crystal & space group & case & theory & result & lab value \\
\hline
monoclinic CuKMn$_2$O$_6$ & C2/m, No. 12 & - & r²SCAN+U & calculated density 3.73 g/cm³; decomposition energy ΔE$_d$ (compound minus competing phases) -50 meV/atom & - \\
tetragonal H$_2$InLu$_2$ & I4/mmm, No. 139 & - & r2SCAN & calculated density 9.67 g/cm³; decomposition energy ΔE$_d$ (compound minus competing phases) -40 meV/atom; E$_{coh}$ 3.83 eV atom⁻¹; N(E$_F$) 0.22 per eV per atom & - \\
tetragonal GeIrZn & P4/nmm, No. 129 & - & r2SCAN & calculated density 11.46 g/cm³; N(E$_F$) 0.30 per eV per atom & - \\
NaZn2InTe4 & I-42m & - & r²SCAN+rVV10 & calculated density 4.99 g/cm³; decomposition energy ΔE$_d$ (compound minus competing phases) 59 meV/atom; E$_{coh}$ 2.72 eV atom⁻¹ & - \\
LiZnPS4 & I-4 & - & r²SCAN+rVV10 & calculated density 2.63 g/cm³; E$_{coh}$ 3.52 eV atom⁻¹ & - \\
NaAuTe2 & P4/mbm & - & r²SCAN+rVV10 & calculated density 6.70 g/cm³; decomposition energy ΔE$_d$ (compound minus competing phases) 47 meV/atom; E$_{coh}$ 2.91 eV atom⁻¹ & - \\
tetragonal NbO$_8$Rb$_3$ & I$\bar{4}$2m, No. 121 & - & PBEsol & calculated density 4.004 g/cm³; average nearest-neighbor distance 1.860 Å; length of lattice vector a 7.058 Å; c-axis lattice parameter 7.947 Å; average distance from the Nb site to its 8 nearest neighbors 2.031 Å & a = 7.061, c = 8.063 Å (single crystal, single-crystal X-ray diffraction) \\
tetragonal AuIn$_6$Pd$_2$Rh$_2$ & P4/mmm, No. 123 & - & PBE & calculated density 10.15 g/cm³; E$_{coh}$ 3.59 eV atom⁻¹; N(E$_F$) 0.47 per eV per atom & - \\
cubic KLaPt$_4$ & F$\bar{4}$3m, No. 216 & - & r²SCAN+rVV10 & calculated density 13.71 g/cm³; decomposition energy ΔE$_d$ (compound minus competing phases) -53 meV/atom; E$_{coh}$ 5.73 eV atom⁻¹; N(E$_F$) 0.68 per eV per atom & - \\
NaBTeO5 & C2 & - & r2SCAN & calculated density 4.98 g/cm³; decomposition energy ΔE$_d$ (compound minus competing phases) 52 meV/atom; E$_{coh}$ 4.67 eV atom⁻¹ & - \\
rhombohedral Ge$_2$SbTe$_2$ & R3m, No. 160 & - & r²SCAN+D4 & calculated density 6.06 g/cm³; decomposition energy ΔE$_d$ (compound minus competing phases) 47 meV/atom & - \\
ScTaC2 & R-3m & - & r2SCAN & calculated density 8.87 g/cm³; E$_{coh}$ 7.63 eV atom⁻¹; N(E$_F$) 0.12 per eV per atom & - \\
hexagonal NV$_2$ & - & - & r2SCAN & calculated density 6.21 g/cm³; decomposition energy ΔE$_d$ (compound minus competing phases) -119 meV/atom; E$_{coh}$ 5.80 eV atom⁻¹; N(E$_F$) 0.51 per eV per atom & density 5.99 g/cm³ \\
GaSb & - & -2.4% biaxial strain parallel to (001) & PBEsol & calculated density 5.731 g/cm³; average nearest-neighbor distance 2.623 Å; shortest Sb–X distance (X in the first shell) 2.623 Å; maximum first-shell bond length around antimony 2.623 Å; lattice strain perpendicular to the (001) planes 2.081 % & unstrained GaSb (zincblende, F-43m): density 5.613 g/cm³ \\
KMnO4 & I41/a & - & r2SCAN & calculated density 2.77 g/cm³; decomposition energy ΔE$_d$ (compound minus competing phases) -13 meV/atom; E$_{coh}$ 4.13 eV atom⁻¹ & KMnO4 (Pnma): cohesive energy 2203.8 kJ/mol (298 K); KMnO4 (orthorhombic, Pnma): density 2703 kg/m³ (298 K) \\
hexagonal B$_2$C$_6$Ca & P6/mmm, No. 191 & - & r2SCAN & calculated density 2.15 g/cm³; E$_{coh}$ 6.90 eV atom⁻¹; N(E$_F$) 0.04 per eV per atom & - \\